Computed values

HSE06 gives Ti3MoRu4 (Pmmm) a density of states within about 0.2 eV of the Fermi energy of 0.465 states/eV per atom.
r2SCAN gives V$_4$MoMn (P4/mmm) an interband contribution to ε$_2$ at 0.5 eV of 105, an interband contribution to ε$_2$ at 0.75 eV of 68, an interband contribution to ε$_2$ at 1 eV of 32, an interband contribution to ε$_2$ at 1.25 eV of 32, an interband contribution to ε$_2$ at 1.5 eV of 37 and an interband contribution to ε$_2$ at 2 eV of 31.
r2SCAN gives Sc$_5$Co$_2$Ag (I4/mcm) a Sc 3d PDOS at E$_F$ (states/eV/Sc atom) of 0.89, a Co 3d PDOS at E$_F$ (states/eV/Co atom) of 0.41 and an Ag 4d PDOS at E$_F$ (states/eV/Ag atom) of 0.046.
the learned potential PET-MAD, at its own relaxed structure and not DFT's gives NbCuAu4As2 (C2/m) a mean atomic volume of the MLFF-optimized structure of 17.72 Å³ per atom, a formation energy from a machine learning potential at its own optimized geometries of -0.124 eV atom⁻¹ and a ML-potential decomposition energy (negative if stable, all structures relaxed with the same potential) of 119 meV atom⁻¹.
r2SCAN gives Mg$_2$Zn$_3$ (Fdd2) a plasma energy ħω_p of 6.14 eV, a Fermi velocity v$_F$ (rms) of 8.88 ×10⁵ m/s, a product of resistivity and mean free path of 12.5 ×10⁻¹⁶ Ω m², a minimum plasma energy ħω_p of 5.59 eV, a largest principal value of ω$_p$ of 6.71 eV and a product of resistivity and electron mean free path along the most favourable axis of 10.7 ×10⁻¹⁶ Ω m².
r2SCAN+rVV10 with HSE06 band edges predicts that S on the O site (SO) in tellurite (TeO$_2$) (site 8c at 0.21 0.08 0.67) (remark: further charges may be stable) has a charge-state transition level (+4/+2) referenced to the VBM of 0.82 eV, a charge-state transition level (+4/+2) under the CBM of 2.48 eV, a charge-state transition level (+2/0) referenced to the VBM of 0.94 eV and a charge-state transition level (+2/0) under the CBM of 2.36 eV.
r2SCAN shifted to the HSE06 gap + spin-orbit coupling predicts that PbHSe (P2$_1$/c) has a calculated blueshift of the absorption onset from the bandgap of 0.00 eV, a direct-transition absorption onset at α = 10 × 10⁴ cm⁻¹ of 1.43 eV, an α$_{dir}$(589 nm) of 16 per μm and an ideal solar cell efficiency for a 0.5 μm thick absorber with direct absorption only of 33.6 %.
r2SCAN + spin-orbit coupling gives holes in Mg2OSe (Pmmn) a Seebeck coefficient at 300 K and a carrier concentration of 1e+18 cm⁻³ of 615 uV/K, a Seebeck coefficient at 300 K and a carrier concentration of 1e+19 cm⁻³ of 417 uV/K, a Seebeck coefficient at 300 K and a carrier concentration of 1e+20 cm⁻³ of 220 uV/K and a Seebeck coefficient at 300 K and a carrier concentration of 1e+21 cm⁻³ of 44 uV/K.
r2SCAN+rVV10 predicts that a fcc Pt(100)/tetragonal AgYTe$_2$(001) junction (remark: this method failed a lab check: work of separation) has a separation work of 2.36 J/m2.
r2SCAN gives the (010) surface of La4N2Se2S (C2/m) (ending in La4N2Se2S over La4N2Se2S, from the bulk band edges) a surface IP of 3.67 eV.
r2SCAN predicts that MnPd3Al4 (P4/mmm) has a G of 59.6 GPa, a Young's modulus (Y) of 157 GPa, a Poisson coefficient of 0.32, a density of 7.06 g/cm^3, a bulk modulus under hydrostatic loading of 143 GPa and a universal anisotropy index A^U of 2.1.
r2SCAN+rVV10 predicts that C$_4$H$_{12}$Cl$_2$CoN$_{20}$ (P4nc) (at 8 GPa) (remark: doubtful) has a harmonic mean of the directional hole effective masses of 1.110 m_0.
r2SCAN predicts that the L12 Pt$_3$In (111) surface (Pm$\bar{3}$m) (outermost layer Pt$_3$In, subsurface Pt$_3$In) has a half the trace of the surface stress tensor (tensile positive) of 2.6 N/m.
HSE06 predicts that Li2FeSnO4 (#15) has a calculated energy band gap of 2.11 eV.
r2SCAN+U gives BaGd$_2$NiO$_5$ (Immm) (at 300 K) an a-axis phonon thermal conductivity κ$_{ph}$ of 3.6 W/mK, a lattice thermal conductivity κ$_l$ in the b direction of 2.9 W/mK and a lattice thermal conductivity along the c axis of 2.3 W/mK.
MS-B86bl predicts that LiAlO$_2$ (P6$_3$/mmc) has an average volume per atom of 9.9 Å³ per atom. In the lab, LiAlO2 (P41212) shows a volume of 10.43 Å³/atom (345 K, diffraction).
PBEsol predicts that the MgScRhPt (110) surface (F$\bar{4}$3m) (4.5 Å film) has a specific surface energy of 1.53 J/m2.
r2SCAN predicts that Zn$_3$Ga$_2$Se$_6$ (R3) (at 600 K) has an a-axis phonon thermal conductivity κ$_{ph}$ of 2.7 W/mK, a lattice thermal conductivity κ$_l$ in the b direction of 2.7 W/mK and a lattice thermal conductivity along the c axis of 3.2 W/mK.
r2SCAN+rVV10 predicts that C$_{32}$H$_{28}$Co$_3$N$_6$O$_{10}$ (P$\bar{1}$) has a nearest-neighbour Co–O distance of 1.88 Å.
r2SCAN gives Sr$_2$Zn$_2$In (C2/c) a perceptual lightness L* of 84, a colour parameter a* of 0.00, a yellowness (b*) of 8 and a CIELAB chroma C* of 8.
HSE06 predicts that Sr2SnGe2 (P2/m) has a calculated energy band gap of 0.00 eV.
r2SCAN shifted to the HSE06 gap predicts that SrHfO3 (Cmcm) has a direct-transition absorption onset at α = 1 × 10⁴ cm⁻¹ of 5.84 eV, a calculated blueshift of the absorption onset from the bandgap of 0.23 eV, a direct-transition absorption onset at α = 10 × 10⁴ cm⁻¹ of 6.27 eV, an α$_{dir}$(589 nm) of 0.00 per μm and an ideal solar cell efficiency for a 0.5 μm thick absorber with direct absorption only of 0.0 %.
r2SCAN predicts that ScNi2Zn (I4/mmm) has a Sc 3d PDOS at E$_F$ (states/eV/Sc atom) of 0.61, a Ni 3d PDOS at E$_F$ (states/eV/Ni atom) of 0.64 and a Zn 3d PDOS at E$_F$ (states/eV/Zn atom) of 0.011.
HSEsol predicts that Sr$_7$PdGa$_{16}$Te$_{16}$Se$_{16}$ (C2) has a calculated energy band gap of 1.60 eV.